Tables give the ionization potential of silver (Ag) as 7.58 eV. The ionization potential of tin (Sn) is 7.34 eV. Uranium (U) has an ionization potential of 6.19 eV. In the gas phase, samarium (Sm) has an ionization potential of 5.64 eV as a free atom. The element boron (B) has an ionization potential of 8.30 eV. What is the ionization potential of argon (Ar)? It is 15.76 eV.